Computed values

Crystal; Symmetry; System; experiment; Functional; Remark; Result
Tl2ZnMnBr6; I4, no. 79; -; -; r2SCAN+U+rVV10; -; "minimum Zn–Br interatomic distance 2.47 Å; minimum Mn–Br interatomic distance 2.55 Å; minimum Tl–Br interatomic distance 3.37 Å"
NaAlAs4; Pnma, no. 62; -; -; r2SCAN+rVV10; -; average volume per atom 23.3 Å³ per atom
Ag8Ge; I4/mmm, no. 139; on the lattice of Pd8Ge; -; r2SCAN+rVV10; -; calculated band gap 0.00 eV
Sc2Mn4Zn3C3; C2/c, no. 15; -; -; DFT (r2SCAN); -; bulk resistivity times mean free path along the axis where the product is largest 49.1 ×10⁻¹⁶ Ω m²
SrMg2BiSb; P3m1; electrons; -; r2SCAN + SOC; The undoped crystal's own electrons and holes change the coefficient by 10 μV/K or more up to 10¹⁸ per cm³ at 900 K, and the second set's often at heavier doping and lower temperature too. Those values hang on the gap, and on giving electrons and holes the same relaxation time. r2SCAN usually makes a gap too narrow. HSE06 gives these bands a gap of 0.86 eV; "300 K Seebeck coefficient when doped to 1e+18 carriers per cubic centimeter -517 μV K⁻¹; 300 K Seebeck coefficient when doped to 1e+19 carriers per cubic centimeter -321 μV K⁻¹; 300 K Seebeck coefficient when doped to 1e+20 carriers per cubic centimeter -143 μV K⁻¹; 300 K Seebeck coefficient when doped to 1e+21 carriers per cubic centimeter -36 μV K⁻¹"
SrNb2Ir2; I4/mmm, no. 139; -; -; DFT (PBEsol); -; "elastic stiffness constant C33 195.2 GPa; elastic stiffness constant C44 50.30 GPa; Poisson's ratio (Voigt–Reuss–Hill average) 0.327; polycrystalline P-wave velocity 4.618 km s⁻¹; transverse elastic wave velocity in the polycrystal 2.340 km s⁻¹; elastic Debye temperature θ_D 283.9 K"
BaGa4O7; C2/c, no. 15; -; -; DFT (r2SCAN); -; "number of electrons in occupied 2p states per O atom 5.0; O 2p-band center vs. VBM (occupied states) -2.22 eV"
MgNiZn2; I4/mmm; -; -; DFT (r2SCAN); -; "EFG tensor eigenvalue V_zz for Mg 1.29 ×10²¹ V/m²; asymmetry parameter η of the Mg EFG tensor 0.00; absolute value of the nuclear quadrupole coupling constant of magnesium 6.21 MHz; frequency of the uppermost Mg NQR line 1.86 MHz; EFG tensor eigenvalue V_zz for Ni -0.33 ×10²¹ V/m²; asymmetry parameter η of the Ni EFG tensor 0.00"
Cr2RuIr9; P4/mmm, no. 123; -; -; DFT (r2SCAN); -; bulk resistivity times mean free path along the axis where the product is largest 22.2 ×10⁻¹⁶ Ω m²
Mg2BN2Cl; Pbca; -; Mg2BN2Cl (orthorhombic): density = 2.385 g/cm³ (powder, X-ray density); DFT (r2SCAN); -; "hull distance 3 meV/atom; energy of cohesion 4.80 eV per atom; volumetric mass density 2.39 g/cm³"
CoRhGe2; Pmc21, no. 26; -; -; DFT (r2SCAN); -; "number of electrons in occupied 4p states per Ge atom 2.7; occupied Ge 4p band center relative to the Fermi level -4.00 eV"
Hf4AlSnC2; P-6m2, no. 187; -; -; DFT (r2SCAN); -; "ħΩ_p 4.3 eV; rms Fermi velocity 0.65 ×10⁶ m/s; total DOS at the Fermi level (both spins) 0.27 per eV per atom; electron-phonon coupling parameter λ_ep 0.28; λ_tr 0.29; median phonon energy weighted by α_tr²F(ω)/ω 18 meV"
ScNbPd14; P4/mmm, no. 123; -; -; DFT (r2SCAN); -; "EFG tensor eigenvalue V_zz for Sc -0.41 ×10²¹ V/m²; asymmetry parameter η of the Sc EFG tensor 0.00; absolute value of the nuclear quadrupole coupling constant of scandium 2.17 MHz; frequency of the uppermost Sc NQR line 0.465 MHz; EFG tensor eigenvalue V_zz for Nb -2.46 ×10²¹ V/m²; asymmetry parameter η of the Nb EFG tensor 0.00"
Zr2PdPtCu2In2; Pmmm, no. 47; 2 + 2 superlattice; -; DFT (r2SCAN); -; DOS near E_F (about ±0.4 eV) 0.406 states/eV per atom
KNaTeCl6; P312, no. 149; -; -; r2SCAN+rVV10; -; "absolute value of the nuclear quadrupole coupling constant of chlorine 33.4 MHz; frequency of the uppermost Cl NQR line 16.8 MHz"
CsCl-type TlCl (110)/rhombohedral Bi2Te3 (0001) stack; -; -; -; r2SCAN+rVV10; -; "work of separation per unit area 0.28 J m⁻²; minimum interfacial distance 3.53 Å; interface dipole Δ 0.11 eV"
MoRh; P21/m, no. 11; -; -; DFT (r2SCAN); -; "volumetric mass density 11.40 g/cm³; average nearest-neighbor distance 2.700 Å; lattice parameter a 2.733 Å; cell length b 4.407 Å; cell length c 4.810 Å; lattice angle β of the conventional cell 90.01 °"
monoclinic bismuth iron molybdate; -; -; -; r2SCAN+U and HSE06; -; "band center of the strongest IR absorption 720 1/cm; intensity of the strongest IR band 3346 km/mol; total integrated IR intensity 20812 km/mol; maximum polar-mode LO frequency ω_LO 909 1/cm"
Mg2ZrIn3; Cmmm, no. 65; -; -; DFT (r2SCAN); metallic, and in good metals electrons carry most of the heat; "bulk modulus divided by modulus of rigidity 1.58; longitudinal speed of sound 4.54 km s⁻¹; shear wave velocity 2.66 km s⁻¹; mean sound speed 2.95 km s⁻¹; Θ_D 315 K; amorphous limit of the lattice thermal conductivity 0.70 W m⁻¹ K⁻¹"
BaHg; Pm-3m, no. 221; -; -; DFT (r2SCAN); -; "average QTAIM charge of Ba 1.14 e; average QTAIM charge of Hg -1.14 e"
PbFCl-type lanthanum sulfofluoride; -; -; volume = 18.96 Å³/atom (diffraction); DFT (PBEsol); -; average volume per atom 18.4 Å³ per atom
HgZnSTe; I212121, no. 24; -; -; DFT (PBEsol); -; elastic Debye temperature θ_D 194.2 K
Y2TiO5; Pnma, no. 62; -; -; DFT (r2SCAN); -; incompressibility 151 GPa
MgMnCm2O6; P21/c, no. 14; -; -; r2SCAN+U; -; "hull distance 0.0 meV/atom; volumetric mass density 9.74 g/cm³; net magnetisation 0.00 μB per formula unit; ΔH_f (incl. SOC) -3.055 eV per atom"